Calculated properties

At the PET-OMATPES (a learned potential that was trained on r2SCAN), at its own relaxed structure and not DFT's level, rocksalt NaCl shows a formation energy of -2.10 eV/atom. In the lab, it shows a formation enthalpy of -411 kJ/mol, or -2.13 eV/atom (298 K, bomb calorimetry). According to PBEsol, SrGe7N10 (space group Pc) has a formation energy of -0.24 eV/atom. According to PET-OMat-S (machine-learned potential), orthorhombic Pt3Al (space group Cmmm) has a formation energy of -0.60 eV/atom. Experimentally, Pt3Al (P4/mbm) has a formation enthalpy of -280 kJ/mol, or -0.7255 eV/atom (quoted from the de Boer 1988 and Pretorius 1991 compilations). At the r²SCAN level, Heusler ScNi2Sn (space group Fm-3m) shows a formation energy of -0.53 eV/atom. According to r²SCAN, langasite-type Sr3Ga3NbSi2O14 has a formation energy of -2.89 eV/atom. According to r²SCAN, monoclinic Hg3STe2 (space group C2) has a formation energy of -0.18 eV/atom. At the PBEsol level, hexagonal Ni2B3 (space group P6_3/mmc) shows a formation energy of -0.02 eV/atom. According to r²SCAN, orthorhombic Zr4GaN2 (space group Cmcm) has a formation energy of -1.37 eV/atom.